Computed values

Rb2KTcO4 (I-4) by r2SCAN shifted to the HSE06 gap → calculated energy difference ΔE (absorption onset minus band gap) 0.40 eV, photon energy hν at the 10 per micron onset of direct absorption 4.88 eV, absorption coefficient at 589 nm from direct transitions 0.00 per μm, ideal solar cell efficiency for a 0.5 μm thick absorber with direct absorption only 6.4 %
C24H34N2O2Si2 (P-1) by r2SCAN+rVV10 → electron effective mass at 7° from the b axis 2.2 m0, conduction-band effective mass at 14° from the a axis 6.9 m0, effective mass of electrons at an angle of 2° to the normal of the ab plane 22 m0
MgHfPt (P4/nmm) by r2SCAN meta-GGA → N(EF) including spin-orbit coupling 0.56 per eV per atom, cohesive energy Ec including the spin-orbit interaction 5.08 eV per atom
C4H12Cl2PtS2 (P2_1/c), external pressure of 1.5 GPa by rVV10 (remark: doubtful) → effective mass of electrons 1.38 m0
CuMgRhO4 (Imma) by r2SCAN meta-GGA (remark: may be too low, without LO-TO splitting) → phonon cutoff frequency 649 cm^-1
Bi2OS2(001) on top of BaSrTi2O6(110) [perovskite (100)] by r2SCAN+rVV10 → work of interfacial separation 1.23 J m-2, minimum interfacial distance 2.60 Å, potential step due to the interface dipole -0.06 eV
(001)-oriented Ruddlesden-Popper distrontium titanate surface (I4/mmm), thickness t = 12.5 Å by HSEsol → calculated band gap 3.51 eV [measured: bulk Sr2TiO4 (I4/mmm): band gap 3.25 eV (powder, photoelectrochemical photocurrent spectrum)]
C32H36Br2N4 (P-1) by HSE06 hybrid DFT → calculated band gap 1.53 eV
C8H5NO3 (P2_1/c) by r2SCAN+rVV10 → energy separation ΔE to the next valence band 0.00 eV
(010)-oriented InSeO3F surface (P-1), thickness t = 12.4 Å by GGA-PBEsol → surface energy 0.43 J m-2
C6H8Cl2N4S2 (P2_1/c) by r2SCAN+rVV10 → energy above the convex hull 169 meV per atom, E_coh 4.44 eV per atom, mass density 1.80 g/cm³
NiGeSe (P2_1/c) by r2SCAN meta-GGA → enthalpy of formation -0.33 eV per atom
LaTi2Al4 (I4/mmm) by MACE-MPA-0 (machine-learned potential) → G_Hill 47.04 GPa, Young's modulus (Voigt–Reuss–Hill average) 118.2 GPa, elastic constant C11 135.2 GPa, elastic constant C12 65.85 GPa, elastic constant C13 50.08 GPa, elastic constant C33 128.5 GPa
TaCoP2 (Pnma) by r2SCAN meta-GGA → optical dielectric constant (real part, 633 nm) 9.7, dielectric loss factor ε″ at 633 nm wavelength 16
Sr0.5Pb0.5HfO3/BiYO3 on La0.5Y0.5LuO3(001) by a dielectric-dependent hybrid + spin-orbit coupling → ΔEv (Sr0.5Pb0.5HfO3 relative to BiYO3) -0.281 eV, calculated band gap Eg of Sr0.5Pb0.5HfO3 4.333 eV, calculated band gap Eg of BiYO3 3.598 eV
IOCl (P21/c) by r2SCAN+rVV10 → energy above the convex hull 80 meV per atom, E_coh 2.09 eV per atom, mass density 4.10 g/cm³, ΔHf (incl. SOC) -0.218 eV per atom
TiNi3Zn2 (P4/mmm) by r2SCAN meta-GGA → partial DOS of Ti 3d states at EF per eV and Ti atom 0.98, partial DOS of Ni 3d states at EF per eV and Ni atom 0.41, partial DOS of Zn 3d states at EF per eV and Zn atom 0.007
RhSF (P3m1) by r2SCAN+rVV10 with HSE06 band edges → p-type limit of EF − EV -0.30 eV, n-type Fermi-level limit below the conduction band edge -0.64 eV
Zr8C5 (R-3m) by isotropic Eliashberg theory in r2SCAN → r2SCAN superconducting transition temperature from isotropic Eliashberg theory including any spin-orbit correction 0.0 K
Th3P4-type trihafnium tetranitride, point defect V_N^{0}, N-rich regime by r2SCAN meta-GGA → E_form 3.21 eV
SrVCoP2 (I-4m2) by r2SCAN meta-GGA → elastic stiffness C11 158 GPa, elastic stiffness C12 45.8 GPa, elastic stiffness C13 60.2 GPa, elastic stiffness C33 96.8 GPa, elastic stiffness C44 35.7 GPa, elastic stiffness C66 65.1 GPa
RbCrF6 (R-3), -3.6% biaxial strain in the (0001) plane by optPBE-vdW → largest on-site spin moment 0.990 Bohr magnetons, energy relative to the unstrained structure 9.662 meV per atom, half-trace of the in-plane stress tensor (compression negative) -2.477 GPa
LiAgSnCl4 (Imma) by HSE06 hybrid DFT → calculated band gap 3.81 eV
Sr3SiO (Imma) by r2SCAN+rVV10 and r2SCAN → average electronic dielectric constant 12.30